## URh2Zn20 (Fd-3m)
DFT (r2SCAN) results
average volume per atom: 15.2 Å3/atom

## Hf2ZrN (Cmmm)
r²SCAN+SOC results
average volume per atom: 17.6 Å3/atom

## ordered K0.5Na1.5O (P-4m2)
DFT (PBEsol) results
average volume per atom: 16.0 Å3/atom

## In3GaN4 (R-3m), at 5 GPa
DFT (r2SCAN) results
average volume per atom: 11.6 Å3/atom

## HoIr (Pm-3m)
r²SCAN+D3 results
average volume per atom: 19.1 Å3/atom
experiment: volume = 19.36 Å³/atom (diffraction)

## BiNiIO6 (P-31c)
DFT (r2SCAN) results
average volume per atom: 12.9 Å3/atom

## Sr2CaH6 (Pnma)
DFT (r2SCAN) results
average volume per atom: 13.8 Å3/atom

## NbNiGa (F-43m)
SevenNet-l3i5 (machine-learned potential) results
average volume per atom: 15.8 Å3/atom

## LaTaNbIr2 (I-4m2)
hybrid DFT (HSE06) results
average volume per atom: 21.1 Å3/atom

## V4As2N (Pbam)
DFT (r2SCAN) results
average volume per atom: 13.0 Å3/atom

## Nd2Cu2O5 (Pbam)
DFT (r2SCAN) results
average volume per atom: 12.0 Å3/atom

## SrNiIn (Pnma)
DFT (r2SCAN) results
average volume per atom: 23.2 Å3/atom

## In3Se4 (R-3m)
rev-vdW-DF2 results
average volume per atom: 25.6 Å3/atom

## Cs2UO2Se2 (C2/m)
r²SCAN+rVV10 results
average volume per atom: 29.1 Å3/atom

## Sr2Zn2In4SnPb (P4mm), 2:2 superlattice
DFT (r2SCAN) results
average volume per atom: 27.1 Å3/atom

## Sc3Sb2Te (P63/mmc), +2% uniaxial strain along [1-100]
MACE-MPA-0 (machine-learned potential) results
average volume per atom: 25.9 Å3/atom

## CsLiZrF6 (P312)
DFT (PBEsol) results
average volume per atom: 18.5 Å3/atom

## TiCo5 (F-43m)
SevenNet-l3i5 (machine-learned potential) results
average volume per atom: 12.1 Å3/atom

## Pb16Ti15TcO48 (I4mm)
DFT (r2SCAN) results
average volume per atom: 13.0 Å3/atom

## NiPd11Tl4H3 (Pmmm), no spin
DFT (r2SCAN) results
average volume per atom: 14.1 Å3/atom

## Ti6PtPd (Pm-3)
hybrid DFT (HSE06) results
average volume per atom: 15.8 Å3/atom

## Fr2MoCuI6 (Fm-3m)
BEEF-vdW results
remark: not the ground state
average volume per atom: 40.7 Å3/atom

## TaNi2Al3 (P4/mmm)
SevenNet-0 (machine-learned potential) results
average volume per atom: 13.6 Å3/atom

## YbCmSe3 (Cmcm)
r²SCAN+rVV10 results
average volume per atom: 25.6 Å3/atom